DFT results

Calculations on Fe2MoAl (Fm-3m) (no spin) with r²SCAN yield a density of 8.01 g/cm³, a cohesive energy per atom of 4.57 eV per atom and an electronic density of states at the Fermi level N(E<sub>F</sub>) of 1.651 per eV per atom.
With r2SCAN+rVV10, we obtain for C13H11CuN3O6 (P-1) an EFG V<sub>zz</sub> (Cu) of -11.1 ×10²¹ V/m², a copper electric field gradient (EFG) asymmetry parameter of 0.43, a Cu quadrupolar coupling constant C<sub>Q</sub> (absolute value) of 58.9 MHz and a highest NQR transition frequency for Cu of 30.3 MHz.
With r²SCAN, we obtain for Cr<sub>3</sub>Ni<sub>2</sub>Rh<sub>3</sub> (Immm, orthorhombic) a g(E<sub>F</sub>) of 0.92 per eV per atom.
With r²SCAN, we obtain for MgIn (Pmma, orthorhombic) an atomic volume of 22.8 Å³ per atom. Measurements on MgIn (P4/mmm) find a volume of 23.03 Å³/atom (diffraction).